r²SCAN+rVV10 predicts that orthorhombic C2H2O4Pb (No. 19) has an average volume per atom of 11.4 Å3/atom. When it is measured, the volume is 11.78 Å³/atom (297 K, diffraction).
PET-MAD-S 1.6 (machine-learned potential) predicts that tetragonal ZrIn3 (No. 139) (+1.2% equibiaxial strain in (001)) has a minimum optical phonon frequency ω_min at the Γ point (imaginary modes negative) of 85.38 cm⁻¹.